Calculations on the H interstitial (H_{i}) in Os3Zr3GeP2 in P-62m, No. 189 with r2SCAN yield a binding energy of one added H atom of -0.61 eV, a volume that one added H atom takes up of 3.0 Å³ and a change of the cell's net moment with one H atom added of 0.00 μB. Calculations on Ba3Mn2S6 in I4/mmm (spins alternating (100) planes) with HSE06 yield a largest spin moment on one atom of 4.018 μB. Experiment gives unstrained SiC (P63mc) a volume of 10.34 Å³/atom (diffraction). With PBEsol, we obtain for 2H-SiC (-1.2% uniaxial strain along [1-100]) a volume of 10.2 Å³/atom. Calculations on the Pt interstitial (Pt_{i}) in Si3N4 glass (mean over sites) with HSE06 (remark: this method missed its lab check in oxides; a learned potential made the glass; often inside a band) yield a vertical level above valence band (charge +1 to +2) of -0.36 eV and a vertical level below conduction band (charge +1 to +2) of 4.59 eV. With PBEsol, we obtain for MoCdSrBaO6 in F-43m, No. 216 (remark: without LO-TO splitting) a highest zone-center phonon frequency of 824 cm-1. With r2SCAN, we obtain for In4AgPdSr2 in Amm2, No. 38 (remark: metallic, and in good metals electrons carry most of the heat) a bulk over shear modulus of 2.04, a longitudinal sound speed of 3.37 km/s, a transverse sound speed of 1.83 km/s, a mean sound speed of 2.05 km/s, a Debye temperature of 207 K and a minimum lattice thermal conductivity of 0.45 W/(m K). With r²SCANh, we obtain for C6H2F4O2 in P21/c a computed band gap of 4.09 eV. Calculations on GdYBr3 in C2/m with r²SCAN+rVV10 yield a hole mass (along b) of 2.0 m_e and a hole mass (along a) of 5.0 m_e.